1. AgGaTe2 (I-42d): DFT-PBEsol lattice constant a 6.270 Å, c lattice constant 12.14 Å, mass density 6.025 g/cm^3, mean nearest-neighbour distance 2.663 Å, average distance from Ga to its 4 nearest neighbors 2.638 Å [observed: a = 6.301, c = 11.96 Å (chalcopyrite, 298 K), density 6.05 g/cm³ (chalcopyrite, X-ray)]
2. matlockite-type BaClF (P4/nmm): PBE0 magnetic moment per atom 0.00 Bohr magnetons per atom
3. Cd2SSe (P3m1): DFT-PBEsol average volume per atom 26.5 Å^3/atom
4. YGaO (P4/nmm): r2SCAN+rVV10, from the optical spectrum Drude plasma frequency 6.61 eV
5. K3CuMo2O8 (C2/c): DFT (r2SCAN) ΔHf -2.04 eV atom⁻¹
6. MnNb2O6 (P4_2/mnm): DFT (r2SCAN) ΔHf -2.72 eV atom⁻¹
7. Tl2BaSrF6 (P4mm): hybrid DFT (HSE06) electronic dielectric constant 2.62, minimum optical vibrational frequency 29 1/cm, phonon ω_max 350 1/cm
8. MoO2F2 (Cc): DFT (r2SCAN) low-frequency dielectric constant 6.6
9. BaPdIn (P2_13): linear response in PBEsol electron-phonon mass enhancement parameter λ 0.49
10. anatase TiO2: DFT-PBEsol static refractive index n(0) averaged over directions 2.591, birefringence Δn (ne − no) -0.113 [observed: refractive index 2.5 (anatase, visible light, approximate average value), size of the birefringence 0.073 (anatase, at 589 nm, uniaxial negative)]
11. BaAc2Si2O8 (R-3m): hybrid DFT (HSE06) theoretical min. direct gap 5.92 eV
12. Ba2PdHg (Fm-3m): DFT-PBEsol ω_log 5.2 meV, clean-limit London penetration depth 50 nm, ξ0 (clean limit) 382 nm, relative spread of the superconducting gap Δk across the Fermi surface 35 %, twice the first moment of the Eliashberg function α²F(ω) 29 meV²
13. La8MnGa3 (P63mc): DFT-PBE lattice constant a 10.75 Å, c lattice constant 7.066 Å
14. AuCu3-type LaTl3: DFT-PBEsol (remark: doubtful) average vF 6.340 10⁵ m/s
15. hcp Ti, at 10 GPa: GFN1-xTB (tight binding) min. optical phonon freq. at Γ (imag. as negative) 158.1 1/cm
16. ZrSeTe (P3m1), sheet, 1 layer: PBE+D3(BJ) cleaving energy 0.48 J m⁻²
17. SiC (P-6m2): r2SCAN+rVV10 average volume per atom 14.0 Å^3/atom [observed: SiC (R3m): volume 10.33 Å³/atom (diffraction)]
18. Lu2Se3 (C2/m): r2SCAN+rVV10 magnetic moment per atom 0.00 Bohr magnetons per atom
19. Ti2NbRu (P4/nmm): DFT-PBEsol mass density 7.80 g/cm^3, density of states at the Fermi level 1.01 per eV per atom
20. Cu3HfTe3I (R3m): r2SCAN+rVV10 average volume per atom 27.0 Å^3/atom
21. 1T-HfSe2 (P-3m1), two-dimensional crystal, 4 layers: PET-OMAD-S+D3(BJ) (machine-learned potential) cleaving energy 0.76 J m⁻²
22. Fe4BeP (I422), transition: Curie: PBE linear response, mean field Curie temperature TC in the mean-field approximation (linear-response method) 1422 K
23. MgSnP2Se6 (P-1): DFT (r2SCAN) mass density 4.56 g/cm^3, cohesive energy Ec 3.13 eV atom⁻¹
24. β-SrCN2: mBJ electron effective mass m* 0.87 m₀